rock salt ScS [Fm-3m, #225], +0.75% strain applied along the [110] axis by PET-MAD-S 1.6 (machine-learned potential) => E_strained − E_unstrained 0.412 meV atom⁻¹, uniaxial stress (tension positive) 0.950 GPa
K2Fe4O7 [P-31m, #162] by r2SCAN+U fit to orders, Monte Carlo => Néel temperature from energy mapping 738 K
LiBaCl3 [Imma, #74] by PBE0 => calculated smallest valence-to-conduction band separation at the same k-point 6.82 eV, ρ 3.45 g/cc
YGaTe2 [R-3m, #166] by HSE06 hybrid DFT => calculated smallest valence-to-conduction band separation at the same k-point 1.32 eV
TcMn2P2 [P42/nmc] by r2SCAN meta-GGA => heat of formation -0.50 eV atom⁻¹
TlSe-type TlInSe2 by mBJ => calculated minimum direct band gap 1.362 eV; vs experiment: smallest direct gap = 1.36 eV (TlSe type, single crystal, forbidden direct transition, extrapolated to zero pressure, optical absorption)
PtHf2N2Br4 [C2/m, #12] by r2SCAN+D4 (remark: without LO-TO splitting) => highest optical phonon frequency at Γ 689 cm^-1
IrAg [P-6m2, #187], cell parameters taken from IrCu by BLYP => electronic density of states near the Fermi level (within about 0.2 eV) 1.154 states/eV per atom, average Fermi velocity 3.296 10⁵ m/s, direction-averaged Drude plasma frequency 6.906 eV, unscreened plasma energy in the basal plane 7.442 eV, intraband plasma frequency ω_p (E ∥ c) 5.683 eV, ρ × λ (directional average) 5.828 10⁻¹⁶ Ω m²
rock-salt KCl [Fm-3m], at 4 GPa by DFT-LDA => volume per atom 25.0 Å³/atom; vs experiment: KCl (Fm-3m) at ambient pressure: volume = 31.15 Å³/atom (diffraction)
Ca3Cu2FeN4 [Pmmm] by r2SCAN meta-GGA => net magnetic moment μ 0.00 μ_B/atom
chalcopyrite CuGaSe2 by HSE06 hybrid DFT => calculated minimum direct band gap 1.357 eV; vs experiment: band gap = 1.7 eV (chalcopyrite)
LaCuSb [P6_3/mmc, #194] by r2SCAN meta-GGA => ρ 7.23 g/cc, cohesion energy 4.36 eV atom⁻¹, density of states at the Fermi level 0.84 per eV per atom